Calculated properties

GGA-PBE predicts that hexagonal NiSb (P6₃/mmc) (at the lattice parameters of NiAs) has an electronic DOS in a window of about ±0.2 eV centered on the Fermi energy of 0.318 states/eV per atom and a largest single-site spin moment (m_max) of 0.000 μ_B.
PBE+D3 gives a 2D sheet of orthorhombic ordered InOCl₀.₅Br₀.₅ (Pmm2) (N = 2 layers) (remark: doubtful) a surface electron affinity (EA) of 5.3 eV.
GGA-PBEsol predicts that ilmenite-type MnGeO₃ has a largest single-site spin moment (m_max) of 4.377 μ_B. Measurements on MnGeO3 (R-3) find an ordered moment of 4.6 μB (for Mn, 4.2 K, time-of-flight neutron powder diffraction).
r2SCAN meta-GGA gives orthorhombic Cu₂OF₂ (Fddd) a mass density of 4.12 g/cm3, a formation energy ΔEcp relative to the most competing phases of 63 meV per atom and a cohesive energy of 3.82 eV atom⁻¹.
r2SCAN+rVV10 predicts that orthorhombic ZnCsAs (Cmce) has a mean atomic volume of 32 Å3/atom.
GGA-PBEsol predicts that hexagonal La₂O₂S (P3̄m1) has a direction-averaged hole mass mh (harmonic mean) of 1.548 m₀.
r2SCAN meta-GGA predicts that Ti2Cu2In (I4/mmm) (no spin) has a bulk modulus B of 126 GPa.
r2SCAN meta-GGA predicts that rhombohedral ScYSe₂ (R3̄m) has a total magnetic moment per atom of 0.0 μ_B/atom.